When ScVO4 (I41/amd) is measured, the optical gap is 3.49 eV (77 K, lowest band of the luminescence excitation spectrum). We ran WC on scandium orthovanadate (ScVO4) (C2/m) and found that its computed minimum direct band gap is 2.499 eV.
We ran r2SCAN with HSE06 band edges on N on the O site in inverse spinel magnesium gallium oxide (Imma) (8i site, fractional coordinates 0.24, 0.25, 0.0, growth regime where this defect forms most readily) and found that its formation energy with the Fermi level at midgap is 2.52 eV.
We ran HSE06, of the electrons alone, at long wavelengths on Ba4Mg2B3C9O15N9 (P1) and found that its birefringence Δn is 0.251 and its RI is 1.751.
We ran TPSS on Cd3PbS3Te (P3m1) and found that its computed minimum direct band gap is 0.657 eV.
When GaPtV (Cmmm) is calculated with r2SCAN, the net spin magnetisation including spin-orbit coupling is 0.11 μB per formula unit.
When a (101)-oriented Bi2SrZn surface (I4/mmm) is calculated with r2SCAN, the workfunction is 3.8 eV.
When a (11-20)-oriented ordered Mg0.125Zn0.875O surface (P3m1) (Zn4O4 termination above MgZn3O4 and, on the other side, MgZn3O4 termination above Zn4O4) is calculated with r2SCAN, the mean surface energy γ is 1.21 J m-2 and the azimuthally averaged mean surface stress (tensile > 0) is -0.6 N/m.
We ran r2SCAN+U and HSE06 on O5PW (P212121) and found that its maximum thickness-shear-mode (TSM) coupling coefficient k² is 1.3 %, its largest thin-film piezoelectric coefficient e31,f is 0.27 C m⁻² and its maximum harvesting FOM (e31,f)²/(ε_0ε_r) is 0.8 GPa.
When amorphous Si64Ca23Zr13 oxynitride with 44% N is calculated with r2SCAN+rVV10 (remark: a learned potential made the glass), the harmonic heat capacity at 100 K is 0.220 kJ/(kg K), the harmonic heat capacity at 150 K is 0.356 kJ/(kg K), the harmonic heat capacity at 200 K is 0.469 kJ/(kg K), the harmonic heat capacity at 250 K is 0.562 kJ/(kg K), the harmonic heat capacity at 300 K is 0.637 kJ/(kg K) and the harmonic heat capacity at 400 K is 0.747 kJ/(kg K).
We ran r2SCAN+U on BaAcFeO4 (I4mm) and found that its distance to the convex hull is 0.0 meV/atom, its crystal density is 7.68 g cm⁻³ and its ΔEf with SOC is -2.857 eV/atom.
When FeNa3Ni2O6 (C2/m) is calculated with r2SCAN+U shifted to the HSE06 gap, the n∞ is 2.17, the optical dielectric constant is 4.71, the real refractive index (589 nm) is 2.36, the birefringence Δn at long wavelengths is 0.466, the Δn at 589 nm is 0.593 and the direct absorption edge (α = 1 μm⁻¹) is 2.31 eV.
When Pt5Te6 (R-3m) is calculated with r2SCAN+D4, the magnetic moment is 0.0 μB per atom.
We ran r2SCAN on Cs2RbHg2F7 (I4/mmm) and found that its Vzz(Cs) is -3.83 ×10²¹ V/m², its Cs-site field-gradient asymmetry parameter is 0.00, its Cs NQCC (absolute value) is 0.318 MHz, its frequency of the uppermost Cs NQR line is 0.068 MHz, its Vzz(Rb) is 0.77 ×10²¹ V/m² and its Rb-site field-gradient asymmetry parameter is 0.00.
When Rb2Te3V (P-1) is calculated with r2SCAN+rVV10, the distance to the convex hull is 27 meV/atom, the cohesion energy is 3.22 eV/atom, the crystal density is 4.20 g cm⁻³ and the ΔEf with SOC is -0.868 eV/atom.
We ran r2SCAN on Ba2In5Mg3 (P-4m2) and found that its unscreened intraband plasma energy is 3.90 eV, its minimum unscreened plasma energy over polarizations is 3.22 eV, its position of the lowest plasmon resonance is 10.49 eV, its negative of the ratio of the real to the imaginary part of the permittivity at 633 nm is 0.22, its solar-weighted absorptance of an optically thick sample is 43 % and its visible transmittance T_vis at a film thickness of 10 nm is 25 %.
When FeRhSe2 (P-4m2) is calculated with r2SCAN+rVV10, the largest sphere-integrated spin magnetic moment is 3.05 μB.
We ran PBEsol ΔSCF, scaled to measurement on yttrium orthophosphate (YPO4) (P21/c) and found that its estimated lowest 4f→5d absorption energy of Ce³⁺ is 4.48 eV.
We ran HLE17 on AgAlGeO4 (I-4) (+2.4% biaxial strain in (001), no Poisson relaxation) and found that its electron effective mass m* is 0.60 m_0.
When a (11-1)-oriented Cl2I2Pb surface (C2/c) is calculated with r2SCAN+rVV10 (remark: perhaps lowered by a distortion), the surface energy σ is 0.1 J m-2.
When Sc3Zr5N8 (R-3m) is calculated with r2SCAN, the energy below which phonons contribute half of the electrical resistivity at 77 K is 22 meV.
When C16H20Cl2CuN4O10 (P-1) is calculated with HSE06, the computed Eg is 3.9 eV.
We ran r2SCAN on MnNa3S8V3 (R-3m) and found that its NV (300 K) is 1.7e+20 cm⁻³, its energy separation to the next valence band of the same spin is 0.17 eV and its energy offset to the valence-band maximum of the other spin channel is 0.71 eV.
When YMg3Pt12 (P4/mmm) is calculated with r2SCAN, the unscreened intraband plasma energy is 4.89 eV, the minimum unscreened plasma energy over polarizations is 4.18 eV, the solar-weighted absorptance of an optically thick sample is 34 %, the visible transmittance T_vis at a film thickness of 10 nm is 14 %, the width of the hyperbolic region is 0.00 eV and the average interband contribution to Im(ε) in the 800–2500 nm range is 35.
When Hf6BSb2 (P-62m) (partner: Mg(0001)) is calculated with r2SCAN+rVV10, the work of adhesion to Mg(0001) (r2SCAN+rVV10) is 2.06 J m-2 and the wetting ratio Wad/2γ with Mg(0001) (r²SCAN+rVV10) is 1.46.
We ran HSE06 on a random alloy of ZrTeS (P-3m1) and found that its Ec(k ≈ (0, 0.35, 0.33)) − E_VBM is 0.70 eV.
When Ca3GeO5 (P-43m) is calculated with AM05, the direction-averaged hole mass mh (harmonic mean) is 2.027 m_0.
When Cu2GeSe2Te2Zn (P1) is calculated with r2SCAN, the heat of formation is -0.3 eV/atom.
When Ag2InGaF6 (C2/m) (on the lattice of Ag2AuGaF6) is calculated with HSE06, the wavenumber of the lowest-lying optical phonon at the Brillouin zone centre (negative if imaginary) is -40.11 cm⁻¹.
We ran PET-MAD-S 1.6+D3(BJ) (machine-learned potential) on ordered Sc0.6Ga0.4N (I-4m2) (biaxial ε∥ = -2.4%, (001) plane) and found that its E_strain is 9.149 meV/atom and its average in-plane normal stress (+ tensile, − compressive) is -4.853 GPa.
When a (010)-oriented AsLaS surface (Pnma) (film thickness 5.9 Å) is calculated with PET-OMat-S (machine-learned potential), the surface energy σ is 1.1 J m-2.
We ran r2SCAN+rVV10 on Ca2PSn (Cmcm) and found that its elastic stiffness constant C44 is 25.5 GPa, its elastic stiffness constant C55 is 15.0 GPa and its elastic stiffness constant C66 is 16.8 GPa.
We ran r2SCAN+rVV10 with HSE06 band edges on C on the P site in ordered InAs0.75P0.25 (Pmm2) (at the chemical potential limit most favorable to the defect) and found that its formation energy (charge 0, Fermi level at VBM) is 2.85 eV and its formation energy (charge -1, Fermi level at VBM) is 2.87 eV.